First-principles data

Li3CuO3 [P42/mnm] by r2SCAN => isochoric heat capacity CV at T = 50 K 11.2 J/(mol K), isochoric heat capacity CV at T = 100 K 37.1 J/(mol K), isochoric heat capacity CV at T = 200 K 91.0 J/(mol K), isochoric heat capacity CV at T = 298 K 124.6 J/(mol K), isochoric heat capacity CV at T = 600 K 158.9 J/(mol K), isochoric heat capacity CV at T = 1000 K 168.7 J/(mol K)
ordered Sn0.75Ge0.25O2 [Immm, orthorhombic] by r2SCAN => isochoric heat capacity CV at T = 50 K 5.7 J/(mol K), isochoric heat capacity CV at T = 100 K 19.8 J/(mol K), isochoric heat capacity CV at T = 200 K 41.7 J/(mol K), isochoric heat capacity CV at T = 298 K 54.3 J/(mol K), isochoric heat capacity CV at T = 600 K 68.4 J/(mol K), isochoric heat capacity CV at T = 1000 K 72.3 J/(mol K)
VBr3 (vanadium bromide) [P-1, triclinic] by r²SCAN+U+rVV10 => isochoric heat capacity CV at T = 50 K 38.8 J/(mol K), isochoric heat capacity CV at T = 100 K 69.6 J/(mol K), isochoric heat capacity CV at T = 200 K 89.6 J/(mol K), isochoric heat capacity CV at T = 298 K 94.8 J/(mol K), isochoric heat capacity CV at T = 600 K 98.4 J/(mol K), isochoric heat capacity CV at T = 1000 K 99.2 J/(mol K) [experimental value: VBr3 (R-3): heat capacity = 101.65 J/(mol K) (298 K)]
intermetallic Ca3Ag2Al7 [R-3m, rhombohedral] by r2SCAN => isochoric heat capacity CV at T = 50 K 65 J/(mol K), isochoric heat capacity CV at T = 100 K 169 J/(mol K), isochoric heat capacity CV at T = 200 K 253 J/(mol K), isochoric heat capacity CV at T = 298 K 277 J/(mol K), isochoric heat capacity CV at T = 600 K 294 J/(mol K), isochoric heat capacity CV at T = 1000 K 298 J/(mol K)
PdAs2F12 [P-1, triclinic] by r²SCAN+rVV10 => isochoric heat capacity CV at T = 50 K 63 J/(mol K), isochoric heat capacity CV at T = 100 K 132 J/(mol K), isochoric heat capacity CV at T = 200 K 234 J/(mol K), isochoric heat capacity CV at T = 298 K 290 J/(mol K), isochoric heat capacity CV at T = 600 K 348 J/(mol K), isochoric heat capacity CV at T = 1000 K 364 J/(mol K)
Ba3Er4O9 (barium erbium oxide) [R32, rhombohedral] by r2SCAN => isochoric heat capacity CV at T = 50 K 96 J/(mol K), isochoric heat capacity CV at T = 100 K 194 J/(mol K), isochoric heat capacity CV at T = 200 K 298 J/(mol K), isochoric heat capacity CV at T = 298 K 342 J/(mol K), isochoric heat capacity CV at T = 600 K 382 J/(mol K), isochoric heat capacity CV at T = 1000 K 394 J/(mol K)
Pd2SnO6 (palladium tin oxide) [C2/m, monoclinic] by r²SCAN+rVV10 => isochoric heat capacity CV at T = 50 K 19.8 J/(mol K), isochoric heat capacity CV at T = 100 K 49.5 J/(mol K), isochoric heat capacity CV at T = 200 K 116.1 J/(mol K), isochoric heat capacity CV at T = 298 K 160.2 J/(mol K), isochoric heat capacity CV at T = 600 K 205.2 J/(mol K), isochoric heat capacity CV at T = 1000 K 216.9 J/(mol K)
CaZn2P2 (calcium zinc phosphide) [P-3m1, trigonal] by r2SCAN => isochoric heat capacity CV at T = 50 K 28.0 J/(mol K), isochoric heat capacity CV at T = 100 K 68.5 J/(mol K), isochoric heat capacity CV at T = 200 K 104.0 J/(mol K), isochoric heat capacity CV at T = 298 K 114.5 J/(mol K), isochoric heat capacity CV at T = 600 K 122.0 J/(mol K), isochoric heat capacity CV at T = 1000 K 123.5 J/(mol K)
YPO4 [P2_1/c, monoclinic] by r2SCAN => isochoric heat capacity CV at T = 50 K 12.6 J/(mol K), isochoric heat capacity CV at T = 100 K 40.2 J/(mol K), isochoric heat capacity CV at T = 200 K 76.8 J/(mol K), isochoric heat capacity CV at T = 298 K 99.0 J/(mol K), isochoric heat capacity CV at T = 600 K 129.6 J/(mol K), isochoric heat capacity CV at T = 1000 K 141.6 J/(mol K) [experimental value: YPO4 (I41/amd): heat capacity = 99.24 J/(mol K) (298.15 K, experimental value quoted from Gavrichev et al. 2010)]
Mg2NiH4 (magnesium nickel hydride) [C2/c, monoclinic] by r2SCAN => isochoric heat capacity CV at T = 50 K 13.3 J/(mol K), isochoric heat capacity CV at T = 100 K 41.3 J/(mol K), isochoric heat capacity CV at T = 200 K 76.3 J/(mol K), isochoric heat capacity CV at T = 298 K 98.7 J/(mol K), isochoric heat capacity CV at T = 600 K 135.1 J/(mol K), isochoric heat capacity CV at T = 1000 K 155.4 J/(mol K)
C2H4N8O2Zn [C2/c, monoclinic] by r²SCAN+rVV10 => isochoric heat capacity CV at T = 50 K 39 J/(mol K), isochoric heat capacity CV at T = 100 K 90 J/(mol K), isochoric heat capacity CV at T = 200 K 151 J/(mol K), isochoric heat capacity CV at T = 298 K 199 J/(mol K), isochoric heat capacity CV at T = 600 K 299 J/(mol K), isochoric heat capacity CV at T = 1000 K 355 J/(mol K)
KZnCrF6 (potassium zinc chromium fluoride) [P-31c, trigonal] by r²SCAN+U => isochoric heat capacity CV at T = 50 K 41.4 J/(mol K), isochoric heat capacity CV at T = 100 K 95.4 J/(mol K), isochoric heat capacity CV at T = 200 K 161.1 J/(mol K), isochoric heat capacity CV at T = 298 K 189.0 J/(mol K), isochoric heat capacity CV at T = 600 K 214.2 J/(mol K), isochoric heat capacity CV at T = 1000 K 220.5 J/(mol K)
Sr5P4 (strontium phosphide) [Cmce, orthorhombic] by r²SCAN+rVV10 => isochoric heat capacity CV at T = 50 K 73.8 J/(mol K), isochoric heat capacity CV at T = 100 K 150.3 J/(mol K), isochoric heat capacity CV at T = 200 K 199.8 J/(mol K), isochoric heat capacity CV at T = 298 K 212.4 J/(mol K), isochoric heat capacity CV at T = 600 K 221.4 J/(mol K), isochoric heat capacity CV at T = 1000 K 223.2 J/(mol K)
Sr2Bi2O5 (strontium bismuth oxide) [P2_1/c, monoclinic] by r2SCAN => isochoric heat capacity CV at T = 50 K 57.6 J/(mol K), isochoric heat capacity CV at T = 100 K 113.4 J/(mol K), isochoric heat capacity CV at T = 200 K 170.1 J/(mol K), isochoric heat capacity CV at T = 298 K 194.4 J/(mol K), isochoric heat capacity CV at T = 600 K 216.0 J/(mol K), isochoric heat capacity CV at T = 1000 K 221.4 J/(mol K) [experimental value: Sr2Bi2O5 (phase not stated): heat capacity = 201.9 J/(mol K) (298.15 K)]
La2CrO6 [C2/c] by r2SCAN => isochoric heat capacity CV at T = 50 K 38.7 J/(mol K), isochoric heat capacity CV at T = 100 K 89.1 J/(mol K), isochoric heat capacity CV at T = 200 K 146.7 J/(mol K), isochoric heat capacity CV at T = 298 K 174.6 J/(mol K), isochoric heat capacity CV at T = 600 K 207.0 J/(mol K), isochoric heat capacity CV at T = 1000 K 217.8 J/(mol K)
ScPtP [Pnma] by r2SCAN => isochoric heat capacity CV at T = 50 K 20.1 J/(mol K), isochoric heat capacity CV at T = 100 K 40.5 J/(mol K), isochoric heat capacity CV at T = 200 K 61.2 J/(mol K), isochoric heat capacity CV at T = 298 K 68.1 J/(mol K), isochoric heat capacity CV at T = 600 K 72.9 J/(mol K), isochoric heat capacity CV at T = 1000 K 74.1 J/(mol K)
hexagonal perovskite WCr2Ba3O9 by r²SCAN+U => isochoric heat capacity CV at T = 50 K 54 J/(mol K), isochoric heat capacity CV at T = 100 K 130 J/(mol K), isochoric heat capacity CV at T = 200 K 238 J/(mol K), isochoric heat capacity CV at T = 298 K 296 J/(mol K), isochoric heat capacity CV at T = 600 K 350 J/(mol K), isochoric heat capacity CV at T = 1000 K 364 J/(mol K)
Li2Sn(OH)6·2H2O [P2_1/c, monoclinic] by r²SCAN+rVV10 => isochoric heat capacity CV at T = 50 K 27 J/(mol K), isochoric heat capacity CV at T = 100 K 86 J/(mol K), isochoric heat capacity CV at T = 200 K 187 J/(mol K), isochoric heat capacity CV at T = 298 K 256 J/(mol K), isochoric heat capacity CV at T = 600 K 365 J/(mol K), isochoric heat capacity CV at T = 1000 K 424 J/(mol K)
Sm3SbO7 [Cmcm, orthorhombic] by r2SCAN => isochoric heat capacity CV at T = 50 K 41 J/(mol K), isochoric heat capacity CV at T = 100 K 98 J/(mol K), isochoric heat capacity CV at T = 200 K 177 J/(mol K), isochoric heat capacity CV at T = 298 K 218 J/(mol K), isochoric heat capacity CV at T = 600 K 257 J/(mol K), isochoric heat capacity CV at T = 1000 K 267 J/(mol K)
Li2PdH2 [I4/mmm] by r2SCAN => isochoric heat capacity CV at T = 50 K 14.0 J/(mol K), isochoric heat capacity CV at T = 100 K 33.0 J/(mol K), isochoric heat capacity CV at T = 200 K 65.0 J/(mol K), isochoric heat capacity CV at T = 298 K 83.0 J/(mol K), isochoric heat capacity CV at T = 600 K 105.0 J/(mol K), isochoric heat capacity CV at T = 1000 K 115.5 J/(mol K)
CaBi4O9 (calcium bismuth oxide) [P2/c, monoclinic] by r2SCAN => isochoric heat capacity CV at T = 50 K 69 J/(mol K), isochoric heat capacity CV at T = 100 K 146 J/(mol K), isochoric heat capacity CV at T = 200 K 242 J/(mol K), isochoric heat capacity CV at T = 298 K 288 J/(mol K), isochoric heat capacity CV at T = 600 K 332 J/(mol K), isochoric heat capacity CV at T = 1000 K 343 J/(mol K)
La2NiCoO6 (lanthanum nickel cobalt oxide) [R-3, rhombohedral] by r²SCAN+U => isochoric heat capacity CV at T = 50 K 32 J/(mol K), isochoric heat capacity CV at T = 100 K 87 J/(mol K), isochoric heat capacity CV at T = 200 K 164 J/(mol K), isochoric heat capacity CV at T = 298 K 202 J/(mol K), isochoric heat capacity CV at T = 600 K 235 J/(mol K), isochoric heat capacity CV at T = 1000 K 244 J/(mol K)
Sr6P3N [R-3, rhombohedral] by r²SCAN+rVV10 => isochoric heat capacity CV at T = 50 K 83 J/(mol K), isochoric heat capacity CV at T = 100 K 162 J/(mol K), isochoric heat capacity CV at T = 200 K 219 J/(mol K), isochoric heat capacity CV at T = 298 K 235 J/(mol K), isochoric heat capacity CV at T = 600 K 246 J/(mol K), isochoric heat capacity CV at T = 1000 K 248 J/(mol K)
SrZnNiF6 (strontium zinc nickel fluoride) [P-31c, trigonal] by r²SCAN+U => isochoric heat capacity CV at T = 50 K 42.3 J/(mol K), isochoric heat capacity CV at T = 100 K 99.9 J/(mol K), isochoric heat capacity CV at T = 200 K 169.2 J/(mol K), isochoric heat capacity CV at T = 298 K 195.3 J/(mol K), isochoric heat capacity CV at T = 600 K 216.9 J/(mol K), isochoric heat capacity CV at T = 1000 K 221.4 J/(mol K)
Zn4P6N12S [I-43m, cubic] by r2SCAN => isochoric heat capacity CV at T = 50 K 34 J/(mol K), isochoric heat capacity CV at T = 100 K 117 J/(mol K), isochoric heat capacity CV at T = 200 K 248 J/(mol K), isochoric heat capacity CV at T = 298 K 340 J/(mol K), isochoric heat capacity CV at T = 600 K 483 J/(mol K), isochoric heat capacity CV at T = 1000 K 536 J/(mol K)
SnZnAg2Te2S2 [Fmm2, orthorhombic] by r²SCAN+rVV10 => isochoric heat capacity CV at T = 50 K 87.2 J/(mol K), isochoric heat capacity CV at T = 100 K 140.8 J/(mol K), isochoric heat capacity CV at T = 200 K 179.2 J/(mol K), isochoric heat capacity CV at T = 298 K 189.6 J/(mol K), isochoric heat capacity CV at T = 600 K 196.8 J/(mol K), isochoric heat capacity CV at T = 1000 K 198.4 J/(mol K)
Pd3(AsO4)2 [P-1] by r2SCAN => isochoric heat capacity CV at T = 50 K 46 J/(mol K), isochoric heat capacity CV at T = 100 K 109 J/(mol K), isochoric heat capacity CV at T = 200 K 191 J/(mol K), isochoric heat capacity CV at T = 298 K 239 J/(mol K), isochoric heat capacity CV at T = 600 K 295 J/(mol K), isochoric heat capacity CV at T = 1000 K 313 J/(mol K)
α-PbO by r²SCAN+rVV10 => isochoric heat capacity CV at T = 50 K 15.8 J/(mol K), isochoric heat capacity CV at T = 100 K 26.2 J/(mol K), isochoric heat capacity CV at T = 200 K 38.8 J/(mol K), isochoric heat capacity CV at T = 298 K 44.0 J/(mol K), isochoric heat capacity CV at T = 600 K 48.2 J/(mol K), isochoric heat capacity CV at T = 1000 K 49.2 J/(mol K) [experimental value: heat capacity = 45.8 J/(mol K) (litharge, 298.15 K)]
Sr3CoRhO6 (strontium cobalt rhodium oxide) [C2/c, monoclinic] by r²SCAN+U => isochoric heat capacity CV at T = 50 K 42 J/(mol K), isochoric heat capacity CV at T = 100 K 111 J/(mol K), isochoric heat capacity CV at T = 200 K 192 J/(mol K), isochoric heat capacity CV at T = 298 K 228 J/(mol K), isochoric heat capacity CV at T = 600 K 261 J/(mol K), isochoric heat capacity CV at T = 1000 K 270 J/(mol K)
Sc3AlO6 (scandium aluminum oxide) [R-3, rhombohedral] by r2SCAN => isochoric heat capacity CV at T = 50 K 8 J/(mol K), isochoric heat capacity CV at T = 100 K 47 J/(mol K), isochoric heat capacity CV at T = 200 K 132 J/(mol K), isochoric heat capacity CV at T = 298 K 180 J/(mol K), isochoric heat capacity CV at T = 600 K 228 J/(mol K), isochoric heat capacity CV at T = 1000 K 241 J/(mol K)
TiMnCoSn [F-43m] by r2SCAN => isochoric heat capacity CV at T = 50 K 29.6 J/(mol K), isochoric heat capacity CV at T = 100 K 65.2 J/(mol K), isochoric heat capacity CV at T = 200 K 88.4 J/(mol K), isochoric heat capacity CV at T = 298 K 94.4 J/(mol K), isochoric heat capacity CV at T = 600 K 98.4 J/(mol K), isochoric heat capacity CV at T = 1000 K 99.2 J/(mol K)
RhPS4 [P-1, triclinic] by r²SCAN+rVV10 => isochoric heat capacity CV at T = 50 K 24.6 J/(mol K), isochoric heat capacity CV at T = 100 K 62.4 J/(mol K), isochoric heat capacity CV at T = 200 K 107.4 J/(mol K), isochoric heat capacity CV at T = 298 K 126.0 J/(mol K), isochoric heat capacity CV at T = 600 K 142.8 J/(mol K), isochoric heat capacity CV at T = 1000 K 147.0 J/(mol K)